First-principles data

| Compound | Symmetry | System | Method | Remark | Result | observed |
|---|---|---|---|---|---|---|
| As1 Cu1 Te1 | #62 | - | r²SCAN | - | interband ε2 at 3 eV 13; interband ε2 at 5 eV 8.9 | - |
| CuAu(101) on HfO2(−111) (baddeleyite structure) | - | - | r²SCAN+rVV10 | this method failed a lab check: a work of adhesion's change between two substrates | W_sep 0.87 J m⁻²; interfacial work of adhesion (bounded above by 2γ of the metal) 0.87 J m⁻²; contact angle θ 112 deg | - |
| monazite-type SrSeO4 | - | F_O center, 4e Wyckoff site, (x, y, z) = (0.33, 0.61, 0.02) | r²SCAN with HSE06 band edges | - | unpaired electron count at charge +1 0.00; unpaired electron count at charge 0 1; unpaired electron count at charge -1 0.00 | - |
| As4 Hg1 Sr4 Zn3 | #1 | - | r²SCAN | - | average volume per atom 26.1 Å³/atom | - |
| Al2 Sn1 Y6 | #71 | - | r²SCAN | - | electronic density of states at the Fermi level N(EF) 0.67 per eV per atom | - |
| O2 W1 | #136 | - | r²SCAN+U | - | average volume per atom 11.7 Å³/atom | O2 W1 (P21/c): volume = 11.09 Å³/atom (diffraction) |
| Br6 Cs1 Ir1 K1 Rb1 | #216 | - | AM05 | - | directional harmonic mean hole mass ⟨1/mh*⟩⁻¹ 2.600 m_e; ω_max(Γ) of the simulation cell 223.5 cm-1 | - |
| NiSn3 | P63/m | - | r²SCAN | - | incompressibility 65 GPa | - |
| Li3 O4 P1 | #164 | - | rVV10 | - | Voigt–Reuss–Hill shear modulus 36.07 GPa; Young's modulus E in the Hill approximation 92.90 GPa; single-crystal elastic constant C11 124.0 GPa; single-crystal elastic constant C12 73.81 GPa; single-crystal elastic constant C13 38.80 GPa | - |
| Ce3ZnAlS7 | P63 | - | r²SCAN | - | electron effective mass along [001] 12 m_e | - |
| trigonal Pr2O2S(0001) on orthorhombic LaOS(110) | - | - | r²SCAN+rVV10 | - | W_sep 0.83 J m⁻²; minimum distance across the interface d_min 2.28 Å; interfacial dipole energy 0.96 eV | - |
| BaIn4Ga | Cmcm | - | r²SCAN | - | computed electronic band gap 0.00 eV | - |
| BaAu2Ga | Pmmn | - | r²SCAN | - | 5p-projected electron count per Ba site in the occupied bands 6.0; band center ε_5p − EF of occupied Ba states -13.95 eV; 5d-projected electron count per Au site in the occupied bands 9.7; band center ε_5d − EF of occupied Au states -4.71 eV; 4s-projected electron count per Ga site in the occupied bands 1.5; band center ε_4s − EF of occupied Ga states -6.18 eV | - |
| FePO4·H2O | #15 | - | r²SCAN+U | - | average frequency weighted by the Fe partial VDOS 248 cm-1; average frequency weighted by the H partial VDOS 1638 cm-1; average frequency weighted by the P partial VDOS 635 cm-1; average frequency weighted by the O partial VDOS 502 cm-1 | - |
| Sm2InTe | P4/mmm | - | r²SCAN | 4f moments left out | max. atomic moment 0.26 μB; saturation magnetisation μ_0M_s 0.00 T; absolute value of the spin polarization at EF 0.00 %; energy by which FM order is favored over the best competing order -10 meV per magnetic atom | - |
| amorphous W55Mo40N5 | - | - | r²SCAN | a learned potential made the glass; some cells are partly ordered; this method failed its lab check | total thermal conductivity (T = 100 K) 2.34 W/(m K); total thermal conductivity (T = 150 K) 3.34 W/(m K); total thermal conductivity (T = 200 K) 4.31 W/(m K); total thermal conductivity (T = 250 K) 5.26 W/(m K); total thermal conductivity (T = 400 K) 8.11 W/(m K); total thermal conductivity (T = 500 K) 10.0 W/(m K) | - |